2H-SiC, uniaxial strain ε = +1.2% along [0001]
functional: revPBE
cell volume per atom: 10.8 Å^3/atom
measured: unstrained SiC (P63mc): volume 10.34 Å³/atom (diffraction)

YNi3Be2 (No. 191), pair: Be Ni
functional: PET-OMATPES, in a cluster expansion on structures that the potential relaxed and DFT didn't
order–disorder transition temperature from an MLIP-based cluster expansion: 3500 K
antisite concentration at 1000 K from a cluster expansion fitted to a machine-learned potential: 0.2 %
ordering energy ΔE_ord (CE trained on ML potential energies): 168 meV/atom

Lu3InP (No. 221)
functional: GGA-PBEsol
K_0: 72 GPa

Sr3CaS4 (Pm-3m)
functional: GGA-PBEsol
ε(0): 12.9